When orthorhombic FeTiO<sub>3</sub> in Cmcm, No. 63 is calculated with r2SCAN+U, the Néel temperature is 27 K, the T<sub>MFA</sub> is 40 K, the T<sub>CW</sub> is -19 K, the total magnon bandwidth W<sub>mag</sub> is 6.7 meV, the max. magnon speed is 1.8 km/s and the min. magnon speed is 1.2 km/s. In the lab, FeTiO3 (ilmenite, R-3) shows a Curie-Weiss temperature of 17 K. In the lab, FeTiO3 (R-3) shows a Néel temperature of 58 K. We ran r2SCAN on cubic Cs<sub>2</sub>KAgF<sub>6</sub> in Fm-3m, No. 225 and found that its Néel temperature is 6.7 K, its T<sub>MFA</sub> is 9.0 K, its T<sub>CW</sub> is -11 K and its total magnon bandwidth W<sub>mag</sub> is 2.5 meV. When HfTi4Rh in C2/m is calculated with r2SCAN (remark: The state that began with all its spins parallel has lost its moments, and lies 2.7 meV per spin above this order in r2SCAN, which is far less than parallel spins do in the model. So its spins don't follow the model, and none of these values can be relied on), the Néel temperature is 61 K, the T<sub>MFA</sub> is 90 K, the T<sub>CW</sub> is -44 K, the total magnon bandwidth W<sub>mag</sub> is 167 meV, the max. magnon speed is 45 km/s and the min. magnon speed is 23 km/s. We ran r2SCAN on monoclinic Y<sub>2</sub>MgIrO<sub>6</sub> in P2<sub>1</sub>/c, No. 14 and found that its Néel temperature is 24 K, its T<sub>MFA</sub> is 32 K, its T<sub>CW</sub> is -5.6 K, its total magnon bandwidth W<sub>mag</sub> is 24 meV, its max. magnon speed is 7.7 km/s and its min. magnon speed is 4.5 km/s. We ran r2SCAN on triclinic PdAuF<sub>6</sub> in P-1, No. 2 and found that its Néel temperature is 15 K, its T<sub>MFA</sub> is 21 K, its T<sub>CW</sub> is 7.6 K, its total magnon bandwidth W<sub>mag</sub> is 22 meV, its max. magnon speed is 5.5 km/s and its min. magnon speed is 1.4 km/s. When tetragonal K<sub>3</sub>Mn<sub>2</sub>Cl<sub>2</sub>F<sub>5</sub> in I4/mmm, No. 139 is calculated with r2SCAN+U, the Néel temperature is 46 K, the T<sub>MFA</sub> is 91 K, the T<sub>CW</sub> is -97 K, the total magnon bandwidth W<sub>mag</sub> is 9.4 meV and the max. magnon speed is 3.7 km/s. When triclinic CuSn(BO<sub>3</sub>)<sub>2</sub> in P-1, No. 2 is calculated with r2SCAN+U, the Néel temperature is 4.2 K, the T<sub>MFA</sub> is 6.0 K, the T<sub>CW</sub> is -0.17 K, the total magnon bandwidth W<sub>mag</sub> is 4.6 meV, the max. magnon speed is 1.3 km/s and the min. magnon speed is 0.61 km/s. We ran r2SCAN+U on MgCoP2O7 in C2 and found that its Néel temperature is 4.7 K, its T<sub>MFA</sub> is 6.8 K, its T<sub>CW</sub> is -6.4 K, its total magnon bandwidth W<sub>mag</sub> is 1.2 meV, its max. magnon speed is 0.82 km/s and its min. magnon speed is 0.19 km/s.